Within HSE06, tetragonal LaOF is found to have a calculated bandgap of 6.36 eV.
Ba3SrH6Br2 (space group Cm) was studied in r²SCAN, where its calculated bandgap equals 2.63 eV.
Within HSE06, triclinic PdRuF$_5$ (space group #2) is found to have a calculated bandgap of 0.40 eV.
tetragonal Tb$_2$Au$_2$In (space group #127) was studied in r²SCAN (remark: 4f levels left out), where its calculated bandgap equals 0.00 eV.
rhombohedral Cd$_2$CrAl$_3$O$_8$ (space group #166) (shear strain of +3.38% between the [11$\bar{2}$0] and [0001] directions) was studied in HSE06, where its calculated bandgap equals 4.08 eV.
Within LC-ωPBE, chalcopyrite CuGaTe$_2$ (space group #122) (geometry: r2SCAN-rVV10) is found to have a calculated bandgap of 5.68 eV. In experiments on it, the band gap is 1.23 eV (chalcopyrite).
chalcopyrite AgAlTe$_2$ (geometry: r2SCAN-rVV10) was studied in HSE06 with spin-orbit coupling, where its calculated bandgap equals 1.92 eV. Experiment gives it a band gap of 2.27 eV (300 K, room-temperature measurement quoted from Tell et al.).
Within r2SCAN+D3(BJ), α-CaF$_2$ ((110) biaxial strain, ε = +3%) is found to have a calculated bandgap of 7.82 eV. When unstrained CaF2 (Fm-3m) is measured, the band gap is 12.6 eV.
GeSi7O16 (space group Immm) was studied in an optimally tuned hybrid with spin-orbit coupling, where its calculated bandgap equals 8.18 eV.
Within HSE06, K2Sb(SO4)F3 (space group P212121) is found to have a calculated bandgap of 6.25 eV.
Within HSE06, monoclinic In$_2$RuVO$_8$ (space group #13) is found to have a calculated bandgap of 2.21 eV.
chalcopyrite ZnGeP2 (space group I-42d) (-0.5% biaxial strain in the (110) plane) was studied in HSE06, where its calculated bandgap equals 1.92 eV. Experiment gives unstrained ZnGeP2 (I-42d) a band gap of 2.2 eV.
hexagonal Sr$_3$Ta$_6$Si$_4$O$_{26}$ (space group #189) was studied in HSE06 with spin-orbit coupling, where its calculated bandgap equals 4.72 eV.
Ba2Pd2SeS3 (space group Ima2) was studied in HSE06, where its calculated bandgap equals 1.51 eV.
Within G0W0 with spin-orbit coupling, rhombohedral Sr$_3$LaNb$_3$O$_{12}$ (space group #146) is found to have a calculated bandgap of 5.09 eV.
BiSBr (space group P21/m) (+1.6% biaxial strain in the (100) plane, other dimensions held) was studied in HSE06+D3, where its calculated bandgap equals 2.21 eV. When unstrained BiSBr (SbSI type, Pnma) is measured, the band gap is 1.88 eV.